{"formula": "rhombohedral LaAlO₃", "sg": "R3̄c, rhombohedral", "xc": "HSE06, on the structure from r²SCANh", "ε∞ (HSE06)": 4.18, "expt.": "electronic permittivity = 4.51 (perovskite, single crystal, FTIR reflectivity with factorized TO-LO fit)"}
{"formula": "Ti₃Sn₇O₂₀", "sg": "Cmmm, orthorhombic", "xc": "HSE06, on the structure from r²SCAN", "ε∞ (HSE06)": 4.43}